tetragonal PbHg$_2$ZnS$_4$ (I$\bar{4}$2m) by DFT-PBEsol (remark: doubtful) => static permittivity 16.5
rhombohedral LuCuO$_2$ (R$\bar{3}$m) by DFT (LDA) => static permittivity 10.8
cubic Sr$_2$ScAuO$_6$ (Fm$\bar{3}$m), same cell size and shape as Ba$_2$ScAuO$_6$ by DFT-PBEsol (remark: doubtful: two programs disagree under PBEsol) => static permittivity 64.4
Cu2ZnO3 (Pmmn) by r2SCAN and HSE06 => static permittivity 12.5
cuprous bromide-IV by r2SCAN and r2SCAN+rVV10 => static permittivity 9.4; vs lab value: CuBr (F-43m): static permittivity 7.9 (300 K)
monoclinic Mg$_3$Hf$_2$ZrN$_6$ (C2/m) by DFT (r2SCAN) => static permittivity 45.3
NaNi(SO4)F·2H2O (P21/m) by r2SCAN+U and HSE06 => static permittivity 6.2
half-Heusler DyNiSb by DFT (r2SCAN) => static permittivity 19.8
BeHgZn2S4 (I-42m) by DFT-PBEsol => static permittivity 10.9